Simulation summary

When Ti2Ru3Al (P4/mmm, #123) (+2.4% biaxial strain in the (001) plane) is calculated with HSE, the lowest ω_opt(Γ) (< 0 if imaginary) is 112.9 cm^-1.
We ran GGA-PBEsol on ordered In0.2Ga0.8P (I-4m2, #119) (on the lattice of InGa4As5) and found that its lowest ω_opt(Γ) (< 0 if imaginary) is 63.16 cm^-1.
We ran GGA-PBEsol on Fe3Pt4Ga (Pmmm, #47) and found that its lowest ω_opt(Γ) (< 0 if imaginary) is 48.00 cm^-1.
When BaMg2N2 (P-3m1, #164) is calculated with BEEF-vdW, the lowest ω_opt(Γ) (< 0 if imaginary) is 81.46 cm^-1.
When Ga6P2AsSb3 (P3m1, #156) (+1.2% uniaxial strain along [0001]) is calculated with r²SCAN, the lowest ω_opt(Γ) (< 0 if imaginary) is 34.88 cm^-1.
We ran HSE on Sr2CdAsSb (Cmc2_1, #36) (+1% biaxial strain in the (010) plane) and found that its lowest ω_opt(Γ) (< 0 if imaginary) is 51.23 cm^-1.
When InSbSe3 (Cmc2_1, #36) (-1.5% uniaxial strain along [100]) is calculated with r²SCAN+D3(BJ), the lowest ω_opt(Γ) (< 0 if imaginary) is 30.05 cm^-1.
We ran PET-MAD-S 1.6 (machine-learned potential) on Sn5GeSi4C2 (Cm, #8) (+1% biaxial strain in the (001) plane) and found that its lowest ω_opt(Γ) (< 0 if imaginary) is 64.44 cm^-1.
We ran GGA-PBEsol on LuMn6Se8 (Fm-3m) (remark: not the ground state) and found that its lowest ω_opt(Γ) (< 0 if imaginary) is 38.52 cm^-1.
When TiTaNbIr (F-43m) is calculated with PET-MAD-S 1.6 (machine-learned potential), the lowest ω_opt(Γ) (< 0 if imaginary) is 126.8 cm^-1.
We ran SevenNet-0 (machine-learned potential) on HfNb3Ga2N2 (P3m1, #156) and found that its lowest ω_opt(Γ) (< 0 if imaginary) is 47.74 cm^-1.
When Zr2Ta2Pt (I4/mmm, #139) is calculated with PET-OMAD-S (machine-learned potential), the lowest ω_opt(Γ) (< 0 if imaginary) is 79.65 cm^-1.
We ran GGA-PBEsol on MoSnO4 (P2_13, #198) and found that its lowest ω_opt(Γ) (< 0 if imaginary) is 48.32 cm^-1, its mean electronic dielectric constant ε_∞ is 4.745, its mean long-wavelength refractive index is 2.178 and its extraordinary minus ordinary refractive index is 0.000.
We ran r²SCAN on CeCuGe (P6_3/mmc, #194) (-1.6% biaxial strain in the (0001) plane) and found that its lowest ω_opt(Γ) (< 0 if imaginary) is 66.84 cm^-1.
When rock-salt SrO (+1.6% biaxial strain in the (001) plane, other dimensions held) is calculated with LDA, the lowest ω_opt(Γ) (< 0 if imaginary) is 183.8 cm^-1, the mean electronic dielectric constant ε_∞ is 3.854, the mean long-wavelength refractive index is 1.963 and the extraordinary minus ordinary refractive index is 0.003. When unstrained SrO (NaCl type, Fm-3m) is measured, the electronic permittivity is 3.31. When unstrained SrO (rock-salt, Fm-3m) is measured, the refractive index is 1.856 (at 656 nm).
When Hf2ZrN (Immm) is calculated with HSE, the lowest ω_opt(Γ) (< 0 if imaginary) is 120.9 cm^-1.
We ran r²SCAN on V5Mo2 (I4/mmm, #139) (at 10 GPa) and found that its lowest ω_opt(Γ) (< 0 if imaginary) is 35.58 cm^-1.
We ran r²SCAN on spinel ZnGa2O4 (Fd-3m, #227) and found that its lowest ω_opt(Γ) (< 0 if imaginary) is 133.6 cm^-1, its mean electronic dielectric constant ε_∞ is 3.845, its mean long-wavelength refractive index is 1.961 and its extraordinary minus ordinary refractive index is 0.000. Experiment gives it an electronic permittivity of 3.78 (single crystal, infrared ellipsometry) and a refractive index of 2.074 (spinel, single crystal, at 300 nm, ellipsometry).
When ScMg6Y (P4/mmm, #123) is calculated with LDA, the lowest ω_opt(Γ) (< 0 if imaginary) is 100.4 cm^-1.
We ran r²SCAN+D3(BJ) on Mo3S2SeTe3 (Cm, #8) (at 2 GPa) and found that its lowest ω_opt(Γ) (< 0 if imaginary) is 83.87 cm^-1.
When Cu2ZnSnS3Se (P1, #1) (+1% uniaxial strain along [010]) is calculated with r²SCAN, the lowest ω_opt(Γ) (< 0 if imaginary) is 69.95 cm^-1.
When CaIn2O4 (Cmcm, #63) (+1.5% biaxial strain in the (100) plane, other dimensions held) is calculated with r²SCAN, the lowest ω_opt(Γ) (< 0 if imaginary) is 52.27 cm^-1.
When RaSr2Se3 (P-3m1) (+1% biaxial strain in the (11-20) plane) is calculated with GGA-PBEsol, the lowest ω_opt(Γ) (< 0 if imaginary) is 55.83 cm^-1, the mean electronic dielectric constant ε_∞ is 5.411 and the mean long-wavelength refractive index is 2.326.
We ran LDA on Ga2SnPbSe2 (R3m, #160) (remark: doubtful: the cells may differ in a second way, such as a distortion that only some of them made, so their differences needn't come from the stated change) and found that its lowest ω_opt(Γ) (< 0 if imaginary) is 20.88 cm^-1.
When Ag4NiAu (P4/mmm) (on the lattice of Rh4NiAu) is calculated with HSE, the lowest ω_opt(Γ) (< 0 if imaginary) is 74.92 cm^-1.
We ran HSE on CdSnSTe (Pmm2, #25) (on the lattice of CdHgSTe) and found that its lowest ω_opt(Γ) (< 0 if imaginary) is -44.98 cm^-1.
When Re5Ga (Cmmm, #65) (on the lattice of Mn5Ga) is calculated with GGA-PBEsol, the lowest ω_opt(Γ) (< 0 if imaginary) is 115.2 cm^-1.
When Au2Al (Cmmm) is calculated with PET-MAD-S 1.6 (machine-learned potential), the lowest ω_opt(Γ) (< 0 if imaginary) is -51.62 cm^-1.
When Sn4S7Se (R3m) (at 4.5 GPa) is calculated with GGA-PBEsol, the lowest ω_opt(Γ) (< 0 if imaginary) is 50.60 cm^-1, the mean phonon thermal conductivity κ_ph at a temperature of 300 K is 6.875 W/m·K, the lattice thermal conductivity κ_⊥ (normal to c) at room temperature is 6.625 W/m·K, the κ_ph ∥ c at room temperature is 7.377 W/m·K and the isotropic average of the lattice thermal conductivity tensor at room temperature in the absence of isotopic disorder is 7.005 W/m·K.
We ran MACE-MPA-0 (machine-learned potential) on Ta7Pt (I4/mmm, #139) and found that its lowest ω_opt(Γ) (< 0 if imaginary) is 86.60 cm^-1.
When HfMnRu2 (P4/mmm, #123) (on the lattice of NbMnRu2) is calculated with r²SCAN, the lowest ω_opt(Γ) (< 0 if imaginary) is 131.9 cm^-1.
We ran GGA-PBEsol on Zr4GaSi (I422, #97) and found that its lowest ω_opt(Γ) (< 0 if imaginary) is 115.6 cm^-1.